First-principles data

PBEsol predicts that BeCrN2 [R3m] has a bulk modulus of 293 GPa.
r2SCAN predicts that Rb8ZrMo6O24 [C2/m] has a bulk modulus of 28 GPa.
r2SCAN predicts that Li2BaMg(PO4)2 [P-3] has a bulk modulus of 94 GPa.
PBEsol gives NaRuF6 [R-3] (remark: doubtful: it relaxed to a cell whose proportions differ from the given one's by over 8%) a bulk modulus of 4 GPa.
r2SCAN predicts that Y2Mg3Zn2 [C2/m] has a bulk modulus of 50 GPa.
PBEsol gives Y3NS [C2/m] a bulk modulus of 89 GPa.
r2SCAN+U predicts that NH4VBP2O8(OH) [P21/c] has a bulk modulus of 46 GPa.
PET-OMat-S+D3(BJ) (machine-learned potential) gives Bi4Sb2S9 [Cm] a bulk modulus of 36 GPa.
r2SCAN gives L12 ThRh3 a bulk modulus of 184 GPa.
r2SCAN predicts that ilmenite LN has a bulk modulus of 91 GPa. As measured, LiNbO3 (R3c) has a bulk modulus of 112 GPa.
r2SCAN predicts that KCu4S3 [P4/mmm] has a bulk modulus of 52 GPa.
PET-OMat-S (machine-learned potential) gives MnFe2PtPd2 [C2/m] a bulk modulus of 161 GPa.
EAM (force field) predicts that PtAu2Cu4 [I4/mmm] (remark: doubtful: it relaxed to a cell whose proportions differ from the given one's by over 8%) has a bulk modulus of 112 GPa.
r2SCAN gives DyPdSb [P6_3mc] a bulk modulus of 94 GPa.
PBEsol predicts that Mg3ZnSe4 [P-43m] has a bulk modulus of 52 GPa.
PBEsol gives Ba2CaAl [P4mm] a bulk modulus of 16 GPa.
r2SCAN predicts that Li2Ni5H3 [I4/mmm] has a bulk modulus of 88 GPa.
PBEsol predicts that TaCrGe [P-62m] has a bulk modulus of 227 GPa.
r2SCAN predicts that Nb6W5Al [Immm] has a bulk modulus of 225 GPa.
HSE06 gives WPt2Ni2 [C2/m] a bulk modulus of 281 GPa.
r2SCAN gives CaHfRh [P4/nmm] a bulk modulus of 63 GPa.
PBEsol predicts that Mg2Ta2O7 [Fd-3m] has a bulk modulus of 144 GPa.
SevenNet-l3i5+D3(BJ) (machine-learned potential) predicts that MgAu2F8 [C2/m] (remark: doubtful: the cell is unstable against strain in DFT) has a bulk modulus of 32 GPa.
r2SCAN+rVV10 gives GdBi30CrSe40S8 [P1] a bulk modulus of 31 GPa.
r2SCAN predicts that AuIn5S8 [F-43m] has a bulk modulus of 77 GPa.
r2SCAN+rVV10 predicts that NaLi2Bi [Fm-3m] has a bulk modulus of 28 GPa.
r2SCAN predicts that SrAgGa2Al [I-4m2] has a bulk modulus of 64 GPa.
r2SCAN predicts that Ca3AgSi3 [C2/m] has a bulk modulus of 58 GPa.
r2SCAN predicts that NbSnSb [Fmmm] has a bulk modulus of 113 GPa.
r2SCAN gives Mn2Pd9Au [P4/mmm] a bulk modulus of 166 GPa.
r2SCAN gives nickel monosilicide [P6/mmm] a bulk modulus of 183 GPa. As measured, NiSi (Pnma) has a bulk modulus of 165 GPa (powder, 300 K, synchrotron X-ray diffraction in a diamond anvil cell).
r2SCAN+rVV10 predicts that Mg2Zr3N5 [C2/m] has a bulk modulus of 215 GPa.